{"formula": "AgInSe2 (101) (I-42d) on AuBr (001) (P4_2/ncm)", "xc": "r2SCAN+rVV10", "ideal work of separation (W_sep) [J/m²]": 0.17, "shortest nearest-neighbor distance across the interface [Å]": 3.29, "dipole potential step across the interface [eV]": 0.11}
{"formula": "a-(TiO2)0.936(Y2O3)0.064", "xc": "r2SCAN+rVV10", "remark": "a learned potential made the glass", "mean Born effective charge (BEC) on oxygen atoms [e]": -2.64, "mean Born effective charge (BEC) on titanium atoms [e]": 5.24, "mean Born effective charge (BEC) on yttrium atoms [e]": 4.25}
{"formula": "Th3P4-type hafnium(IV) nitride", "xc": "r2SCAN0", "bulk elastic modulus [GPa]": 228, "observed": "bulk modulus = 227 GPa (powder, compression measurements)"}
{"formula": "Ba2U(SH)S4", "sg": "Cmc21", "xc": "r2SCAN+rVV10", "formation energy [eV/atom]": -1.8}
{"formula": "Sc2SiBSe", "sg": "P-6m2", "case": "(11-20) surface", "xc": "r2SCAN", "work function [eV]": 3.9}
{"formula": "Na2MnHf2Te6", "sg": "C2/m, No. 12", "xc": "r2SCAN+rVV10", "⟨μ_spin(Mn)⟩ including induced moments [μ_B]": 5}
{"formula": "Y2Pd2Cu15", "sg": "R-3m, No. 166", "xc": "r2SCAN", "absorption cross section per particle volume (C_abs/V) for a small sphere immersed in water, 400 to 700 nm [μm²/μm³]": 18, "absorption cross section per particle volume (C_abs/V) for a small sphere immersed in water, 700 to 1350 nm [μm²/μm³]": 4.1}
{"formula": "TaSeS", "sg": "R3m, No. 160", "xc": "r2SCAN+rVV10", "interband contribution to ε2 at 0.5 eV": 0.00, "interband contribution to ε2 at 0.75 eV": 1.1, "interband contribution to ε2 at 1 eV": 1.8, "interband contribution to ε2 at 1.25 eV": 1.4, "interband contribution to ε2 at 1.5 eV": 3.7, "interband contribution to ε2 at 2 eV": 3.6}